formula & symmetry & system & theory & remark & result & expt. \\
\hline
GaN channel with a Ti0.6Ge0.4O2 dielectric & - & - & r2SCAN with hybrid band edges & a learned potential made the glass & valence band discontinuity (barrier for holes from GaN into Ti0.6Ge0.4O2) 1.621 eV & - \\
NaScP2S6 & No. 43 & temp. 600 K & DFT (r2SCAN) & - & median mean free path of heat carriers 7.5 nm; v_median of heat-carrying phonons 2.1 km/s; τ_median of heat-conducting phonons 3.4 ps & - \\
EuFe4P12 & Im-3 & - & DFT (r2SCAN) & - & Fe–P nearest-neighbor distance 2.25 Å; Eu–P nearest-neighbor distance 2.98 Å & - \\
TaNb2VTe8 & No. 2 & - & DFT (r2SCAN) & - & smallest principal value of the plasma frequency tensor 0.94 eV; ħω_p (largest principal component) 1.52 eV; Drude plasma frequency for E ∥ a 1.02 eV; plasma energy along the b direction 1.50 eV; ħω_p,c 1.07 eV; rms Fermi velocity 2.19 10⁵ m/s & - \\
dysprosium oxide & No. 164 & dysprosium vacancy defect, in the growth environment that most promotes this defect & r2SCAN with HSE06 band edges & further charges may be stable & formation energy (E_F = E_g/2) 0.38 eV & - \\
Ga2Si2O7 & No. 14 & - & r2SCAN0 & - & volume per atom 10.8 A^3/atom & - \\
YPdSn & No. 189 & - & DFT (r2SCAN) & - & unscreened free-carrier plasma energy ħω_p 3.47 eV; lowest unscreened intraband plasma energy over electric-field directions 2.85 eV; energy of the lowest-lying plasmon 13.90 eV; absorptance averaged over the solar spectrum in the opaque limit 51 %; visible light transmittance of a 10 nm film 34 %; width of the hyperbolic region 0.00 eV & - \\
Ca3BiO3Cl3 & No. 62 & temp. 300 K & DFT (r2SCAN) & - & median mean free path of heat carriers 1.6 nm; v_median of heat-carrying phonons 1.5 km/s; τ_median of heat-conducting phonons 1.2 ps & - \\
Rb2AuSbBr6 & No. 1 & - & r2SCAN+rVV10 & - & average partial charge on rubidium by Bader partitioning 0.87 e; average partial charge on gold by Bader partitioning 0.16 e; average partial charge on antimony by Bader partitioning 1.40 e; average partial charge on bromine by Bader partitioning -0.55 e & - \\
MnPt6In & No. 225 & - & DFT (r2SCAN) & - & shear modulus μ 73.1 GPa; modulus of elasticity in tension 197 GPa; Poisson's ratio ν 0.35; crystal density 17.8 g cm⁻³; inverse volume compressibility 220 GPa; universal anisotropy index (5G_V/G_R + K_V/K_R − 6) 0.39 & - \\
monoclinic zirconia & - & silver replacing zirconium & DD-RSH-CAM & - & emission linewidth at 300 K for hole capture by the -3 charge state 0.69 eV & - \\
La3MgC & C2/m & - & DFT (r2SCAN) & metallic, and in good metals electrons carry most of the heat & bulk/shear modulus ratio 1.91; speed of longitudinal sound waves 3.40 km/s; speed of sound (transverse waves) 1.89 km/s; average speed of sound 2.10 km/s; Debye temperature (Θ_D) 205 K; minimum lattice contribution to the thermal conductivity 0.43 W/(m K) & - \\
TiAl (101) on a cubic ZrO2 (111) substrate & - & - & r2SCAN+rVV10 & this method failed a lab check: work of separation & W_sep 1.77 J m-2 & - \\
BaPd(IO3)4 & P1 & on the r2SCAN structure & G0W0 from PBE & - & computed minimum direct band gap 3.81 eV & band gap 1.97 eV (UV-vis diffuse reflectance) \\
Ca6AlCr3Si6O24 & C2/c & - & hybrid DFT (HSE06) & - & computed energy band gap 5.35 eV & - \\
ordered Zr0.5Ti0.5N & No. 166 & - & DFT (r2SCAN) & - & unsigned quadrupole coupling constant (QCC) of Ti 0.293 MHz; highest Ti NQR frequency 0.063 MHz; principal EFG component V_zz at the N site -0.04 ×10²¹ V/m²; EFG asymmetry parameter η at the N site 0.00; unsigned quadrupole coupling constant (QCC) of N 0.022 MHz; highest N NQR frequency 0.016 MHz & - \\
PaPu2Zn6 & No. 166 & - & DFT (r2SCAN) & - & Bader volume averaged over Pa sites 22.1 Å3; Bader volume averaged over Pu sites 21.1 Å3; Bader volume averaged over Zn sites 17.1 Å3 & - \\
CaAg5In7 & No. 44 & - & DFT (r2SCAN) & - & imaginary part of the dielectric constant due to interband transitions at 0.5 eV 124; imaginary part of the dielectric constant due to interband transitions at 0.75 eV 87; imaginary part of the dielectric constant due to interband transitions at 1 eV 72; imaginary part of the dielectric constant due to interband transitions at 1.25 eV 53; imaginary part of the dielectric constant due to interband transitions at 1.5 eV 42; imaginary part of the dielectric constant due to interband transitions at 2 eV 22 & - \\
CsRbSiTe3 & No. 12 & - & r2SCAN+rVV10 & - & hole effective mass along [010] 1.1 m_e; m_h* (⊥ ab plane) 1.4 m_e; effective hole mass parallel to a 3.7 m_e & - \\
LaCoN3 & No. 2 & - & DFT (r2SCAN) & - & inverse volume compressibility 58.2 GPa & - \\
Ga5P2As3 & Imm2 & - & PET-OMat-S+D3(BJ) (machine-learned potential) & - & E_form -0.33 eV per atom & - \\
ordered CuTe0.5Se1.5 & No. 9 & - & r2SCAN+rVV10 & - & E_form -0.07 eV per atom & - \\
MgSnAsP & No. 24 & n-type conduction & HSE06 with spin–orbit coupling & - & maximum PF/τ at 300 K 15 ×10¹⁰ W/(m K² s); maximum PF/τ at 600 K 50 ×10¹⁰ W/(m K² s); maximum PF/τ at 900 K 86 ×10¹⁰ W/(m K² s) & - \\
double perovskite CaMnTi2O6 & No. 105 & - & r2SCAN+U & - & electron effective mass m* 1.00 m_e & - \\